Values from experiment

Experiment gives Mn3CoN (antiperovskite, Pm-3m, Z = 1, polycrystal, 298 K, XRD Rietveld refinement) a cell volume V of 57.97 Å³.
Experiments find that La2InSi2 (Pbam, 20 atoms per cell, single crystal, single-crystal XRD) has a cell volume V of 503.4 Å³.
Experiment gives Fe2MnSi (L2_1, Fm-3m, Z = 4) a cell volume V of 182.4 Å³.
Experiments find that CsH (Fm-3m, Z = 4, diffraction) has a cell volume V of 259.2 Å³.